1. hcp argon: evGW0@PBEsol calculated electronic band gap 13.82 eV [lab value: Ar (solid): band gap = 14.2 eV (direct)]
2. Na4Pm3SmS8 [#166]: HSE06 (remark: 4f levels left out) calculated electronic band gap 3.09 eV
3. Ca3ZnN [#221]: HSE12s calculated electronic band gap 0.00 eV
4. NaInSnO4 [I-4], on the lattice of NaInGeO4: HSE06 calculated electronic band gap 3.53 eV
5. Li4InTcO6 [#5]: HSE06 calculated electronic band gap 1.53 eV
6. HfSn2O6 [#148], at 2 gigapascals: DD-r²SCANH calculated electronic band gap 5.27 eV
7. BaAg2ZrS4 [I222]: HSE06 calculated electronic band gap 1.60 eV
8. tetragonal diplatinum silicide, uniaxial strain ∥ [001]: -2%: HSE06 calculated electronic band gap 0.00 eV
9. Cl [Cmce], at 3 GPa: evGW0@r²SCAN calculated electronic band gap 5.83 eV
10. Ta (tantalum metal) [#229]: TPSS calculated electronic band gap 0.00 eV [lab value: band gap = 0 eV (a metal, no gap)]
11. Ir10NiPt [#139]: r²SCAN+rVV10 calculated electronic band gap 0.00 eV
12. BaCa3H4N4 [I4mm]: PBE0 calculated electronic band gap 3.66 eV